Simulation summary

## monoclinic MnAg3I2Cl6 in C2/m, No. 12
r2SCAN+U+rVV10 results
calculated band gap: 0.00 eV

## HfZrGeO6 in I4mm
r2SCAN results
heat of formation: -2.83 eV atom⁻¹

## Sc3Pd4 in R-3
r2SCAN results
calculated band gap: 0.00 eV

## V2Os in P-3m1
r2SCAN results
heat of formation: -0.36 eV atom⁻¹

## orthorhombic scandium nickel platinum silicide (Sc2NiPt2Si2) in Pbam, No. 55
r2SCAN results
net magnetization: 0.00 μ_B/atom

## tetragonal scandium tungsten oxide (Sc2WO6) in P4_2/mnm, No. 136, vacant scandium site (VSc), in the growth that favours it most
r2SCAN with HSE06 band edges results
energy of formation for net charge +2 with the electron chemical potential at the VBM: 3.03 eV
energy of formation for net charge +1 with the electron chemical potential at the VBM: 4.02 eV
energy of formation for net charge 0 with the electron chemical potential at the VBM: 5.04 eV
energy of formation for net charge -3 with the electron chemical potential at the VBM: 7.77 eV

## monoclinic KH2PO2 in C2/c, No. 15
r2SCAN results
hole effective mass at 12° from [101]: 2.0 mₑ
hole effective mass at 10° from [10−1]: 8.3 mₑ

## hexagonal V-Pd compound VPd3 in P6_3/mmc, No. 194
rVV10 results
heat of formation: -0.22 eV atom⁻¹

## triclinic copper magnesium oxide (Cu2Mg7O9) in P-1, No. 2
r2SCAN results
band gap pressure coefficient: -13.2 meV/GPa
calculated ∂Eg/∂(ln V): 2.08 eV
calculated direct band gap deformation potential ∂Eg,dir/∂ln V: 1.80 eV
fractional change in magnetic moment per fractional change in volume: 0.09
bulk modulus −V(∂P/∂V): 157 GPa

## CaAgGa4 in Cmcm
r2SCAN results
remark: metallic, and in good metals electrons carry most of the heat
Pugh ratio (K/G): 2.19
longitudinal wave velocity: 4.07 km s⁻¹
vt: 2.17 km s⁻¹
average acoustic velocity: 2.42 km s⁻¹
ΘD: 269 K
κL,min: 0.65 W m-1 K-1

## Sr5Bi3O12 in P-1
r2SCAN results
stiffness coefficient c44: 55.8 GPa
stiffness coefficient c55: 46.0 GPa
stiffness coefficient c66: 63.1 GPa
stiffness coefficient c14: -2.6 GPa
stiffness coefficient c15: -2.0 GPa
stiffness coefficient c16: -4.1 GPa

## tetragonal gallium aluminum nitride (GaAl2N3) in I-4m2, No. 119
vdW-DF-C09 results
calculated band gap: 3.21 eV
experiment: GaAl2N3 (alloy, P63mc): band gap = 4.87 eV (film, optical transmittance and reflectance)

## NiPd5Se8 in F-43m
r2SCAN results
remark: metallic, and in good metals electrons carry most of the heat
Pugh ratio (K/G): 4.60
longitudinal wave velocity: 4.21 km s⁻¹
vt: 1.73 km s⁻¹
average acoustic velocity: 1.95 km s⁻¹
ΘD: 213 K
κL,min: 0.57 W m-1 K-1

## Ca2Al2O5 in Ima2
r2SCAN results
bulk modulus B0: 155 GPa

## tetragonal manganese gallium arsenide (MnGaAs2) in I-42d, No. 122
r2SCAN results
heat of formation: -0.27 eV atom⁻¹

## monoclinic C7H17NO2Si in P2_1, No. 4
r2SCAN+rVV10 results
b-axis hole effective mass: 9.4 mₑ
hole effective mass along a: 20 mₑ

## tetragonal Ti-Cr-Co compound Ti3CrCo2 in P4/mmm, No. 123
r2SCAN results
average volume of titanium atoms by Bader partitioning: 10.3 Å³
average volume of chromium atoms by Bader partitioning: 17.0 Å³
average volume of cobalt atoms by Bader partitioning: 16.9 Å³

## triclinic C16H22N4NiO10S2 in P-1, No. 2
r2SCAN+rVV10 results
net magnetization: 0.04 μ_B/atom

## trigonal magnesium aluminum selenide (Mg2Al2Se5) in P-3m1, No. 164
HSE06+D3 results
lowest zone-center optical phonon frequency (negative if imaginary): 34.88 cm-1

## amorphous Ge9In7Te72S12
r2SCAN+rVV10 results
remark: a learned potential made the glass
material density: 5.33 g/cc

## trigonal Ba2SH2 in P-3m1, No. 164
TPSS results
calculated band gap: 2.51 eV

## monoclinic Ni-Co compound NiCo5 in P2/m, No. 10
r2SCAN results
V/N: 10.7 Å^3/atom

## Ag3PdF7 in Cm
r2SCAN results
average on-site force constant of Ag: 70 N/m
average on-site force constant of Pd: 686 N/m
average on-site force constant of F: 107 N/m

## Hf2Cu3Au in P4mm
r2SCAN results
5d-projected local density of states at the Fermi level per eV per hafnium atom: 0.67
3d-projected local density of states at the Fermi level per eV per copper atom: 0.064
5d-projected local density of states at the Fermi level per eV per gold atom: 0.061